Laboratory data

| compound | unit cell volume [Å³], experimental |
|---|---|
| C10H4CuN5O2 (P-1, 44 atoms per cell, 295 K, diffraction) | 537.6 |